First-principles data

[OFR2] BaSrLuBiO6 in F-43m: atomic volume = 15.1 Å3/atom
[DFT-r2SCAN] monoclinic BeSiN₂ in Cm, #8: atomic volume = 8.4 Å3/atom; vs experiment: BeSiN2 (Pna21): volume 8.36 Å³/atom (diffraction)
[DFT-r2SCAN] YPd2Ga2 in P4/nmm: atomic volume = 18.3 Å3/atom
[r²SCAN+rVV10] SrZrAs2 in P63/mmc: atomic volume = 24.6 Å3/atom
[HISS+SOC] rhombohedral AlGa₃BAs₅ in R3m, #160: atomic volume = 20.7 Å3/atom
[DFT-r2SCAN] monoclinic NbBiSrO₅ in P2₁/c, #14: atomic volume = 14.2 Å3/atom
[r²SCAN+rVV10] trigonal Nb₃ICl₇ in P3m1, #156: atomic volume = 25.1 Å3/atom
[DFT-r2SCAN] cubic AlN in F-43m, #216: atomic volume = 10.4 Å3/atom; vs experiment: AlN (P63mc): volume 10.43 Å³/atom (diffraction)
[DFT-r2SCAN] orthorhombic Nb₇B₄C₄ in Immm, #71: atomic volume = 10.9 Å3/atom; vs experiment: volume 10.91 Å³/atom (diffraction)
[SevenNet-l3i5 (machine-learned potential)] monoclinic Ag₄SiGeSeS₅ in Cm, #8: atomic volume = 23.2 Å3/atom
[r²SCAN+D3(BJ)] orthorhombic AlGaSe₃ in Cmc2₁, #36: atomic volume = 23.2 Å3/atom
[r²SCAN+U] monoclinic Mn₃CrP₄O₁₆ in Pm, #6: atomic volume = 11.2 Å3/atom
[r²SCAN+rVV10] tetragonal Na₂KBN₂ in I4/mmm, #139: atomic volume = 14.9 Å3/atom
[DFT-PBEsol] orthorhombic B₂NP in Pmc2₁, #26, (001) biaxial strain, ε = +3.6%: atomic volume = 9.2 Å3/atom
[DFT (LDA)] KAgC2 in P4/mmm, -2.25% biaxial strain in the (110) plane: atomic volume = 21.1 Å3/atom
[DFT-r2SCAN] rhombohedral Mo₄Ta₃ in R-3m, #166: atomic volume = 16.5 Å3/atom
[r²SCAN+D4] trigonal Mg₂BaP₂O₈ in P-3, #147: atomic volume = 15.2 Å3/atom
[TM] tetragonal CuAu₂Fe in P4/mmm, #123: atomic volume = 14.4 Å3/atom
[DFT-r2SCAN] orthorhombic P₂ON₂F₂ in Fdd2, #43: atomic volume = 14.2 Å3/atom
[DFT-r2SCAN] BaHf2O5 in C2/m: atomic volume = 14.9 Å3/atom
[PET-OMAD-S (machine-learned potential)] hexagonal Bi₂In in P6/mmm, #191, ε_[1-100] = +0.8%, uniaxial: atomic volume = 29.9 Å3/atom
[DFT-r2SCAN] monoclinic Rb₄GeO₄ in P2₁/c, #14: atomic volume = 20.8 Å3/atom; vs experiment: volume 20.65 Å³/atom (diffraction)
[r²SCAN+rVV10] triclinic PtTeSeS₃ in P-1, #2: atomic volume = 22.6 Å3/atom
[r²SCAN+rVV10] orthorhombic In₅As₃P₂ in Imm2, #44: atomic volume = 27.0 Å3/atom
[r²SCANh] monoclinic KSb in P2₁/c, #14: atomic volume = 38.4 Å3/atom; vs experiment: volume 37.39 Å³/atom (diffraction)
[DFT-r2SCAN] tetragonal Dy₅B₂C₅ in P4/ncc, #130: atomic volume = 14.8 Å3/atom
[optB88-vdW] Cr₂Ca₃Si₃O₁₂ garnet: atomic volume = 10.9 Å3/atom; vs experiment: volume 10.79 Å³/atom (diffraction)
[DFT-r2SCAN] trigonal BiSn₂Pd₆Ni₃ in P3m1, #156: atomic volume = 15.4 Å3/atom
[DFT-PBEsol] trigonal GaSiCN in P3m1, #156: atomic volume = 10.8 Å3/atom
[SevenNet-0 (machine-learned potential)] orthorhombic AuCuPd₂V₆ in Amm2, #38, ε_[001] = -2%, uniaxial: atomic volume = 13.8 Å3/atom
[DFT-r2SCAN] rhombohedral ThNF in R-3m, #166: atomic volume = 15.7 Å3/atom
[DFT-r2SCAN] Sr2Ag3InGa4 in P-4m2: atomic volume = 22.4 Å3/atom